First-principles data

With DFT (LDA), we obtain for a (11-20) slab of CaCdPH in No. 186 (10.5 Å film) (remark: doubtful: it includes the strain energy of another functional's geometry) a surface energy γ of 0.83 J m⁻². Calculations on beta-MoB in Cmcm (+0.8% biaxial strain in the (001) plane) with DFT-r2SCAN yield a unit-cell parameter a of 3.171 Å, a cell length b of 8.565 Å, a c lattice constant of 3.066 Å, a density of 8.517 g cm⁻³, an average nearest-neighbor distance ⟨dNN⟩ of 2.081 Å and a shortest bond length from B to its first coordination sphere of 1.841 Å. Experimentally, MoB (Cmcm) has a = 3.142, b = 8.496, c = 3.072 Å (on the paper's own axes). Experimentally, unstrained MoB (β, orthorhombic, Cmcm) has a density of 8.5 g/cm³. With DFT-r2SCAN, we obtain for ScIr2Ga4 in No. 166 an average DOS within approximately ±0.2 eV of the Fermi level of 0.419 states/eV per atom. With r²SCAN+rVV10 with HSE06 band edges, we obtain for the KLaO2(0001) (R-3m)/Ca2Pt3O8(0001) (R-3m) interface a barrier height for holes going from KLaO2 to Ca2Pt3O8 of 0.154 eV and a barrier height for electrons going from Ca2Pt3O8 to KLaO2 of 2.32 eV. Calculations on the Ti5Si3(10-10) (P63/mcm)/Ca2Nb2O7(110) (Fd-3m) interface with r²SCAN+rVV10 yield a shortest interatomic distance across the interface of 1.99 Å and a dipole-induced potential shift at the interface of 0.17 eV. Calculations on Mo3ReS6Te2 in Imm2 (+1.5% biaxial strain in the (010) plane) with rev-vdW-DF2 yield an average DOS within approximately ±0.4 eV of the Fermi level of 0.328 states/eV per atom, an energy relative to the unstrained structure of 4.972 meV per atom and a mean in-plane stress (negative in compression) of 2.726 GPa. With DFT-r2SCAN, we obtain for Ni3Pt2 in No. 11 an electronic density of states N(EF) with SO coupling of 0.81 per eV per atom and a cohesive energy with SOC of 4.81 eV/atom. Calculations on Sr8As5Te in No. 82 with r²SCAN+rVV10 yield an electronic density of states N(EF) with SO coupling of 0.51 per eV per atom. Calculations on HfP in R3m with DFT-r2SCAN yield a CIELAB lightness L* of 76, an a* value of -2, a b* value of 8 and a C* (CIELAB color) of 8. With r²SCAN+rVV10, we obtain for Tl6MgBr8 in No. 225 a CBM effective mass of 0.32 m_e. With DFT-r2SCAN, we obtain for RbLi3Se2 in C2/m a cell volume per atom of 23.4 Å³/atom. Calculations on a (001) slab of Bi3GaO6 in No. 14 (16.2 Å film) with TASK (remark: doubtful: the cells may differ in a second way, such as a distortion that only some of them made, so their differences needn't come from the stated change) yield an E_vac − E_CBM of 1.98 eV. Calculations on cadmium substituting for copper (Cd_Cu) in CoCuF6 in No. 12 (1 in 4) with r²SCAN+rVV10 yield a ΔE_sub of -0.96 eV. Calculations on Sc4RhIr3 in No. 139 with DFT-r2SCAN yield a plasma frequency of 3.34 eV, a √⟨v_F²⟩ of 5.51 ×10⁵ m/s, a product of resistivity and mean free path of 27.3 ×10⁻¹⁶ Ω m², a lowest free-carrier plasma energy of 3.25 eV, a plasma frequency along the direction where it is highest of 3.53 eV and a ρλ product along the best axis of 26.0 ×10⁻¹⁶ Ω m². Calculations on Ba2ZrW2N6 in No. 166 with DFT-r2SCAN (remark: has imaginary modes) yield a most imaginary phonon frequency of -76 1/cm and a maximum phonon wavenumber of 1050 1/cm. With DFT-HSE06, we obtain for BaAgZn2Ga in No. 44 an average DOS within approximately ±0.2 eV of the Fermi level of 0.372 states/eV per atom.